* YRu (P6_3/mmc): r²SCAN+D3(BJ) formation energy -0.3 eV per atom
* LaPtPb2Si (I4mm): HSE06 hybrid DFT K0 79 GPa
* columbite-type MgV2O6 (Pbcn), O vacancy, site 8d at 0.08 0.12 0.6, in the growth that favours it most: r²SCAN with HSE06 band edges (remark: further charges may be stable) formation energy (EF = Eg/2) 0.51 eV
* BaSnS2 (P2_1/c): HSE06 hybrid DFT volume per atom 30 A^3/atom; vs observed: volume 28.57 Å³/atom (diffraction)
* 2H-tantalum disulphide, ε = +3% along [11-20], all other strain components zero: r²SCAN+D3(BJ) calculated energy band gap 0.0 eV
* VSBr (I-4m2): r2SCAN meta-GGA D_calc 4.09 g/cm3, decomposition energy (negative if stable) 10 meV per atom, cohesive energy of the solid 4.18 eV per atom
* amorphous Si67B33 oxynitride with 38% N: r²SCAN+rVV10 (remark: a learned potential made the glass) vibrational specific heat (harmonic, T = 500 K) 1.03 J g⁻¹ K⁻¹, vibrational specific heat (harmonic, T = 600 K) 1.12 J g⁻¹ K⁻¹
* RbLi2Ga2(BO3)3 (P2/c): r2SCAN meta-GGA magnitude of e²qQ/h at the Li site 0.152 MHz, maximum lithium nuclear quadrupole resonance (NQR) frequency 0.080 MHz, electric field gradient Vzz at Ga 3.06 ×10²¹ V/m², asymmetry parameter η of the Ga EFG tensor 0.48, magnitude of e²qQ/h at the Ga site 12.6 MHz, maximum gallium nuclear quadrupole resonance (NQR) frequency 6.56 MHz
* Cs2YbBrCl3 (I4mm): r²SCAN+rVV10 calculated minimum direct band gap with spin-orbit coupling 0.26 eV
* Mn2RhPt9 (P4/mmm): r2SCAN meta-GGA mean Mn Bader volume 9.5 Å^3, mean Rh Bader volume 13.5 Å^3, mean Pt Bader volume 16.4 Å^3
* AuNi2Sn2 (Pmma): DFT (PBEsol) density of states N(E) averaged over approximately EF ± 0.2 eV 0.432 states/eV per atom
* C13H10I2N2O (C2/c): r²SCAN+rVV10 shifted to the HSE06 gap RI (long-wavelength limit) 1.91, electronic part of the relative permittivity (εel) 3.66, index of refraction n for 589 nm light 1.98, static electronic birefringence 0.419, refractive-index anisotropy at 589 nm 0.486, V-number 18
* a-Y40O60, C_O, average over sites: HSE06 hybrid DFT (remark: this method missed its lab check; a learned potential made the glass) vertical charge transition level above the VBM, charge -2 to -1 2.68 eV, vertical transition level (-2 → -1), depth below the conduction band minimum 2.52 eV
* La2ZnRuO6 (R-3): r2SCAN meta-GGA modulus of rigidity (G) 60.0 GPa, Young's modulus E 161 GPa, Poisson's ratio (μ) 0.34, D_calc 7.24 g/cm3, B 172 GPa, A^U 0.12
* YRh5InAs2 (P4/mmm): r2SCAN meta-GGA 5p-projected electron count per In site in the occupied bands 2.1, indium 5p band centre (filled states only, Fermi level at zero) -3.42 eV, 4s-projected electron count per As site in the occupied bands 1.5, arsenic 4s band centre (filled states only, Fermi level at zero) -12.62 eV, 4p-projected electron count per As site in the occupied bands 3.4, arsenic 4p band centre (filled states only, Fermi level at zero) -5.05 eV
* YCu2Ge2 (I4/mmm): r2SCAN meta-GGA largest phonon frequency in the Brillouin zone 274 cm-1, phonon band centre 157 cm-1, Debye temperature from the mean lattice vibrational frequency 301 K, width of the widest forbidden frequency range between phonon bands 30 cm-1, zero-point energy 29.2 meV per atom, specific heat at constant volume at 298 K 0.327 J g⁻¹ K⁻¹
* BaPd2O3 (I4_1/amd): r2SCAN meta-GGA hull distance 9 meV per atom, cohesive energy of the solid 4.53 eV per atom, D_calc 6.99 g/cm3
* ScPd5 (P-62m): r2SCAN meta-GGA unscreened Drude plasma frequency ħω_p 4.78 eV, lowest unscreened intraband plasma energy over electric-field directions 4.33 eV, lowest volume plasmon energy Ep 8.93 eV, localized surface plasmon resonance quality factor −ε1/ε2 at 633 nm 0.24, solar absorptance of an opaque sample 40 %, T_vis of a 10 nm film 20 %
* ScPt2In7 (I4/mmm): r2SCAN meta-GGA ρλ product along the least favorable axis 21.3 ×10⁻¹⁶ Ω m²
* La3Ni3Sb4 (I-43d): r2SCAN meta-GGA ε2 at 0.5 eV excluding the intraband (Drude) term 62, ε2 at 0.75 eV excluding the intraband (Drude) term 21, ε2 at 1 eV excluding the intraband (Drude) term 14, ε2 at 1.25 eV excluding the intraband (Drude) term 11, ε2 at 1.5 eV excluding the intraband (Drude) term 8.0, ε2 at 2 eV excluding the intraband (Drude) term 13
* Ca6GaN5 (P6_3/mcm), La_Ca: HSE06 hybrid DFT trap level Et − Ev (0/+) 1.60 eV, donor ionization energy (0/+) 0.03 eV
* Sr3Pd2O6 (C2/c): r2SCAN meta-GGA formation energy -2.0 eV per atom
* LaCuO3 (Pm-3m): r2SCAN meta-GGA total magnetic moment per atom 0.0 μ_B/atom
* TiNb2Sb (P4_2/mmc): MACE-MPA-0 (machine-learned potential) G_VRH 85.38 GPa, E_VRH 219.9 GPa, elastic stiffness coefficient c11 302.1 GPa, elastic stiffness coefficient c12 98.81 GPa, elastic stiffness coefficient c13 112.0 GPa, elastic stiffness coefficient c33 306.3 GPa